* CdCN2 in I-42d, -1.5% biaxial strain in the (100) plane: HISS V/N 17 Å^3/atom [measured: unstrained CdCN2 (R-3m): volume = 13.10 Å³/atom (diffraction)]
* RbCoF3 in P6_3/mmc: r2SCAN meta-GGA V/N 14 Å^3/atom
* Bi2CrO6 in Aea2: r2SCAN meta-GGA V/N 14 Å^3/atom
* Sr2YPtO6 in Fm-3m: r2SCAN meta-GGA V/N 14 Å^3/atom
* IrBiSe in P2_13: r2SCAN meta-GGA V/N 21 Å^3/atom
* Al2In in C2/m: HSE06 hybrid DFT V/N 20 Å^3/atom
* ordered Al0.6Ga0.4As in Imm2: r2SCAN meta-GGA V/N 23 Å^3/atom
* ZnVAlO4 in Imma: HSE06 hybrid DFT V/N 10 Å^3/atom
* CaLa2C6 in P2_1/c: r2SCAN meta-GGA V/N 16 Å^3/atom
* Al2In2N2PAs in Pmm2: HISS V/N 17 Å^3/atom
* La4NiSn8 in Pmm2: r2SCAN meta-GGA V/N 28 Å^3/atom
* Ag8Se2S in Cm: r2SCAN meta-GGA V/N 20 Å^3/atom
* Cr2W in Fmmm: SevenNet-0 (machine-learned potential) V/N 13 Å^3/atom
* Rb2CaCl2I2 in I4/mmm, at 3 GPa: MACE-MPA-0 (machine-learned potential) V/N 34 Å^3/atom
* SrRhO6Cl in P312: GGA-PBEsol (remark: doubtful: two programs disagree under PBEsol) V/N 13 Å^3/atom
* Sr2Hf7O16 in R-3: r2SCAN meta-GGA V/N 12 Å^3/atom
* scheelite SrWO4 in I4_1/a: r2SCAN+U V/N 15 Å^3/atom
* NbIrPd in Cmcm: r2SCAN meta-GGA V/N 16 Å^3/atom
* LaZrNO2 in Pmma: GGA-PBEsol V/N 14 Å^3/atom
* Mg6AgAu in P-6m2: r2SCAN meta-GGA V/N 19 Å^3/atom
* Fr2TlYBr6 in Fm-3m: r2SCAN+rVV10 V/N 41 Å^3/atom
* C12H15IO6 in P2_1: r2SCAN+rVV10 V/N 9 Å^3/atom
* NbOs3 in Pm-3m: GGA-PBEsol V/N 15 Å^3/atom
* TiCoPdZn in P4mm: r2SCAN meta-GGA V/N 14 Å^3/atom